[r2SCAN with HSE06 band edges] Bi₃In₅S₁₂ (C2/m, No. 12), sulfur-on-indium antisite (SIn), on the 2a site, fractional coordinates 0, 0, 0: (+1/0) defect level above the top of the valence band = 0.75 eV, (+1/0) defect level below the bottom of the conduction band = 1.34 eV, (0/−1) defect level above the top of the valence band = 0.78 eV, (0/−1) defect level below the bottom of the conduction band = 1.31 eV
[r2SCAN+U+rVV10] Fe₂PdBr₆Cl₂ (P3̄, No. 147): Vzz at the Fe nucleus = -4.15 ×10²¹ V/m², electric field gradient asymmetry η at the iron nucleus = 0.00, Vzz at the Br nucleus = 30.4 ×10²¹ V/m², electric field gradient asymmetry η at the bromine nucleus = 0.75, unsigned quadrupole coupling constant (QCC) of Br = 227 MHz, maximum bromine nuclear quadrupole resonance (NQR) frequency = 124 MHz
[DFT (r2SCAN)] Y3Ni2PdIn3 (P-62m): Vzz at the Y nucleus = 1.71 ×10²¹ V/m², electric field gradient asymmetry η at the yttrium nucleus = 0.88, Vzz at the Ni nucleus = 7.41 ×10²¹ V/m², electric field gradient asymmetry η at the nickel nucleus = 0.00, unsigned quadrupole coupling constant (QCC) of Ni = 29.0 MHz, maximum nickel nuclear quadrupole resonance (NQR) frequency = 14.5 MHz
[r2SCAN+rVV10 with HSE06 band edges] P-6m2 WN(0001) on Pnma BaCO3(100) (remark: this method failed a lab check: a barrier's change between two metals on one substrate): n-SBH = 2.57 eV, p-SBH = 3.70 eV
[hybrid DFT (HSE06)] ordered W₀.₅Mo₀.₅F₃ (R3̄, No. 148): computed minimum vertical gap between the valence and conduction bands = 3.33 eV
[DFT (r2SCAN)] Sc₄PtCu₂Al (R3̄m, No. 166) (remark: metallic, and in good metals electrons carry most of the heat): B/G = 2.38, compressional wave velocity = 5.08 km s⁻¹, shear wave velocity = 2.64 km s⁻¹, vm = 2.95 km s⁻¹, characteristic Debye temperature Θ = 336 K, minimum lattice contribution to the thermal conductivity = 0.84 W/m-K
[revPBE+D3] LaCu₂ (P6/mmm, No. 191): volume = 19.4 A^3/atom [experiment: volume 20.81 Å³/atom (diffraction)]
[DFT (r2SCAN)] Na₆CrH₈ (Fm3̄m, No. 225): magnetic moment = 0.27 μB per atom
[DFT (PBEsol)] CsRbK₂BeAs₂ (R3m, No. 160): E_f = -0.38 eV atom⁻¹
[DFT (r2SCAN)] La6AuGa (I4/mmm): shortest La–Au bond length = 3.26 angstrom, shortest La–Ga bond length = 3.26 angstrom, minimum La–La interatomic distance = 3.34 angstrom
[DFT (r2SCAN)] Ba3Ge2 (P4/mbm): Vzz at the Ge nucleus = -5.96 ×10²¹ V/m², electric field gradient asymmetry η at the germanium nucleus = 0.10, unsigned quadrupole coupling constant (QCC) of Ge = 28.3 MHz, maximum germanium nuclear quadrupole resonance (NQR) frequency = 4.70 MHz
[DFT (r2SCAN)] CoPdGe2Si2 (R3m): volume = 15.1 A^3/atom
[MACE-MPA-0 (machine-learned potential)] YInCu₂O₂Se₂ (P4mm, No. 99): volume = 16.9 A^3/atom
[DFT (r2SCAN)] Pd₂Ag₃Au₄ (C2/m, No. 12): worst-axis resistivity scaling figure of merit ρ0 × λ = 14.7 ×10⁻¹⁶ Ω m²
[vdW-DF3-opt2] Ba2SrS3 (Immm), (010) surface, 9.3 Å film: computed direct band gap = 2.150 eV
[r2SCAN+rVV10] amorphous Al56B22Y22 oxide (remark: a learned potential made the glass): Cahill-Watson-Pohl minimum thermal conductivity at T = 300 K = 1.2 W/m-K, high-temperature limit of the Cahill-Pohl minimum thermal conductivity = 1.5 W/m-K, vL = 6.69 km s⁻¹, transverse sound velocity = 3.55 km s⁻¹
[DFT (r2SCAN)] SrCa₃GeSi₃ (Pmm2, No. 25): Sr 4d partial density of states at the Fermi level per eV per Sr atom = 0.47, Ca 3d partial density of states at the Fermi level per eV per Ca atom = 0.38, Ge 4s partial density of states at the Fermi level per eV per Ge atom = 0.028, Ge 4p partial density of states at the Fermi level per eV per Ge atom = 0.17, Si 3p partial density of states at the Fermi level per eV per Si atom = 0.19
[DFT (r2SCAN)] Co₄SnSe₈ (F4̄3m, No. 216) (remark: signs depend on the cell's orientation): d14 = 1.2 pC/N
[PET-OMat-S (machine-learned potential)] NiMo₂Si₂ (C2/m, No. 12), ε_[001] = +1%, uniaxial: strain energy Es = -0.712 meV atom⁻¹, uniaxial stress (tension positive) = -0.202 GPa
[DFT (r2SCAN)] CaMg₃Pd₄ (P4/mmm, No. 123): Ca 3d partial density of states at the Fermi level per eV per Ca atom = 0.25, Pd 4d partial density of states at the Fermi level per eV per Pd atom = 0.16
[r2SCAN+U] Rb₂UBrCl₆ (P1, No. 1): Vzz at the Br nucleus = -2.96 ×10²¹ V/m², electric field gradient asymmetry η at the bromine nucleus = 0.58, unsigned quadrupole coupling constant (QCC) of Br = 22.1 MHz, maximum bromine nuclear quadrupole resonance (NQR) frequency = 11.7 MHz
[hybrid DFT (HSE06)] KRhTe₂ (P3̄m1, No. 164): computed band gap = 0.97 eV
[DFT (r2SCAN)] Cu₂MnGaS₄ (I4̄2m, No. 121): worst-axis resistivity scaling figure of merit ρ0 × λ = 37.3 ×10⁻¹⁶ Ω m², spin polarization P of the electric current = 100 %
[DFT (r2SCAN)] monazite-type BiPO4 (P21/c): elastic shear modulus = 49 GPa, Young's modulus = 128 GPa